First-principles data

compound; symmetry; system; measured; method; coherence (tunnelling) conductivity normalised to total κ_L at 300 K (BTE, MLIP force constants) [%]; fraction of the scattering of heat-carrying phonons arising from four-phonon (4ph) processes at 300 K in a Boltzmann transport calculation with a machine learning interatomic potential (MLIP) [%]; Λ at κ_cum/κ_L = 0.5 (MLP-based phonon BTE, 300 K) [nm]; lattice thermal conductivity along the a axis at 300 K from the Boltzmann transport equation with a machine learning interatomic potential [W/(m K)]; κ_ph,b (300 K, MLIP + BTE) [W/(m K)]; lattice thermal conductivity along the c axis at 300 K (BTE, MLIP) [W/(m K)]
La2O3; P-3m1; temperature: 300; -; Boltzmann equation in PET-MAD, on a structure that the potential relaxed and DFT didn't; 8.90; 14.9; 6.3; 3.47; 3.47; 2.95
SnS; Ama2; temperature: 300; SnS (Pnma): thermal conductivity 2.42 W/(m K) (single crystal, 300 K, light flash and DSC); Boltzmann equation in PET-MAD, on a structure that the potential relaxed and DFT didn't; 5.38; 9.0; 10.3; 3.23; 0.67; 2.26
CsCuO; #139; temperature: 300; -; Boltzmann equation in PET-MAD, on a structure that the potential relaxed and DFT didn't; 11.58; 11.4; 14.5; 1.17; 1.17; 1.38
Al₂SnO₄; #40; temperature: 300; -; Boltzmann equation in PET-MAD, on a structure that the potential relaxed and DFT didn't; 6.18; 10.4; 21.3; 4.40; 5.37; 5.19